DFT results

- Ni12LaB6 in Cmc21, No. 36: rVV10 spin moment of Ni 0.00 μB
- NiCr2O4 in Fd-3m: B3LYP spin moment of Ni 1.65 μB, spin moment of Cr 2.44 μB; vs experiment: NiCr2O4 (Fddd): ordered moment 1.83 μB (for Ni, 2 K, neutron powder diffraction), ordered moment 1.49 μB (for Cr, 2 K, neutron powder diffraction)